Calculated properties

Gd<sub>2</sub>SiAt<sub>2</sub> (P-3m1) by r2SCAN+rVV10 -> energy above hull 0.0 meV/atom, density 7.34 g/cm³, formation energy with spin-orbit coupling -1.059 eV/atom
strontium calcium bismuth oxide (SrCaBi<sub>2</sub>O<sub>6</sub>) (R3) by DFT (PBEsol) (remark: without LO-TO splitting) -> highest zone-center phonon frequency 588 cm-1
KCuCrSe<sub>2</sub>S (P2<sub>1</sub>/m) by DFT (r2SCAN) -> mean Bader basin volume (K) 21.2 Å³, mean Bader basin volume (Cu) 12.7 Å³, mean Bader basin volume (Cr) 10.2 Å³, mean Bader basin volume (Se) 31.3 Å³, mean Bader basin volume (S) 25.4 Å³
cesium lutetium cadmium telluride (CsLuCdTe<sub>3</sub>) (Cmcm), calculated at 300 K by r2SCAN+rVV10 -> frequency below which heat is carried (50%) 31 cm-1, frequency below which heat is carried (90%) 75 cm-1
Ag2GeO3 (P212121) by DFT (r2SCAN) -> volume 14.3 Å³/atom
Pbcn W2C(010) on F-43m GaP(110) by r2SCAN+rVV10 with HSE06 band edges (remark: this method failed a lab check: a barrier's change between two metals on one substrate) -> electron barrier 1.33 eV, hole barrier 0.88 eV
rubidium lead plutonium bromide (RbPb<sub>2</sub>PuBr<sub>8</sub>) (P2/m) by r2SCAN+U -> energy above hull 46 meV/atom, density 4.93 g/cm³
Cr<sub>2</sub>O(PO<sub>4</sub>) (C2/c), calculated at 300 K by r2SCAN+U -> lattice thermal conductivity (a) 9.5 W/(m K), lattice thermal conductivity (b) 5.0 W/(m K), lattice thermal conductivity (c) 6.3 W/(m K)
La-Ru-In compound LaRuIn (C2/m) by DFT (r2SCAN) -> permittivity at 633 nm (ε1) -1.9, permittivity at 633 nm (ε2) 23
lead titanium oxide (Pb<sub>5</sub>Ti<sub>5</sub>O<sub>14</sub>) (P1), chlorine dopant on an oxygen site (Cl<sub>O</sub>), on the 1a site, fractional coordinates 0.42, 0.78, 0.89 by r2SCAN with HSE06 band edges (remark: further charges may be stable) -> zero phonon line (hole capture at charge 0) 1.03 eV, relaxation energy (hole capture at charge 0) 0.39 eV, mean phonon energy (hole capture at charge 0) 63 meV, lower bound on the Huang Rhys factor (hole capture at charge 0) 6.2, classical barrier to nonradiative capture (hole capture at charge 0) 0.27 eV, emission peak if radiative (hole capture at charge 0) 0.65 eV
Y-Ir-Ga compound Y<sub>4</sub>Ir<sub>7</sub>Ga<sub>6</sub> (Im-3m) by DFT (r2SCAN) -> nearest neighbours (Ir–Ga) 2.60 Å, nearest neighbours (Y–Ir) 2.96 Å
a-Al<sub>2</sub>O<sub>3</sub>–SiO<sub>2</sub>–HfO<sub>2</sub> (29.9 mol% Al<sub>2</sub>O<sub>3</sub>, 49.4 mol% SiO<sub>2</sub>, 20.8 mol% HfO<sub>2</sub>) by r2SCAN+rVV10 (remark: a learned potential made the glass) -> electronic dielectric constant 2.77, static dielectric constant 8.21
scandium hafnium manganese telluride (Sc<sub>3</sub>Hf<sub>3</sub>MnTe<sub>2</sub>) (P-62m) by DFT (PBEsol) -> density of states within about 0.4 eV of the Fermi level 0.969 states/eV per atom, spin polarisation near the Fermi level 0.28 %, largest spin moment on one atom 0.809 μB, magnetocrystalline anisotropy (positive for an easy axis) -0.028 meV/atom, magnetocrystalline anisotropy per volume (positive for an easy axis) -0.219 MJ/m³, orbital moment of the most magnetic element -0.021 μB
B-tantalum pentoxide by LAK -> hole mass (harmonic mean over directions) 3.781 m_e
cobalt aluminum silicide (CoAlSi) (F-43m) by N12 -> lowest optical phonon at the zone centre (negative if imaginary) 297.0 cm⁻¹
rhombohedral graphite (C) (R-3m), -1% uniaxial strain along [11-20] by DFT (LDA) -> volume 8.5 Å³/atom; vs expt.: unstrained C (R-3m): volume 8.74 Å³/atom (diffraction)
bismuth palladium oxide (Bi<sub>2</sub>PdO<sub>4</sub>) (P4/ncc), n-type carriers by HSE06 + spin-orbit coupling -> Seebeck coefficient at 600 K (doping 1e+18 per cm³) -604 μV/K, Seebeck coefficient at 600 K (doping 1e+19 per cm³) -406 μV/K, Seebeck coefficient at 600 K (doping 1e+20 per cm³) -216 μV/K, Seebeck coefficient at 600 K (doping 1e+21 per cm³) -70 μV/K
MnPd6Al (P4/mmm) by DFT (r2SCAN) -> states at the Fermi level per eV per atom of its element (Mn 3d) 0.28, states at the Fermi level per eV per atom of its element (Pd 4d) 0.82, states at the Fermi level per eV per atom of its element (Al 3p) 0.15
potassium thorium uranium oxide (K<sub>3</sub>ThU<sub>2</sub>O<sub>9</sub>) (P3m1) by r2SCAN+U -> mean Bader charge (K) 0.86 e, mean Bader charge (Th) 2.75 e, mean Bader charge (U) 2.93 e, mean Bader charge (O) -1.24 e
Ni<sub>2</sub>MnO<sub>2</sub>(BO<sub>3</sub>) (P2<sub>1</sub>/m) by r2SCAN+U -> calculated least direct gap 1.45 eV
RbGe<sub>3</sub>As<sub>3</sub> (Pnma), arsenic vacancy (V<sub>As</sub>), Wyckoff 4c, x = 0.12, y = 0.25, z = 0.42 by r2SCAN+rVV10 with HSE06 band edges (remark: further charges may be stable) -> transition level above valence band (+1/0) 0.49 eV, transition level below conduction band (+1/0) 0.74 eV
calcium titanium oxide (Ca<sub>3</sub>Ti<sub>2</sub>O<sub>7</sub>) (I4/mmm), (100)-oriented surface, terminated by Ca<sub>3</sub>Ti<sub>2</sub>O<sub>7</sub> over Ca<sub>3</sub>Ti<sub>2</sub>O<sub>7</sub> by DFT (r2SCAN) -> calculated gap at face 1.84 eV
NiWO4 (P21/c) by r2SCAN+U -> bulk over shear modulus 1.99, longitudinal sound speed 6.39 km/s, transverse sound speed 3.50 km/s, mean sound speed 3.91 km/s, Debye temperature 524 K, minimum lattice thermal conductivity 1.5 W/(m K)
vanadium chromium gallium carbide (V<sub>2</sub>Cr<sub>4</sub>Ga<sub>3</sub>C<sub>3</sub>) (C2/c) by DFT (r2SCAN) -> volume 11.5 Å³/atom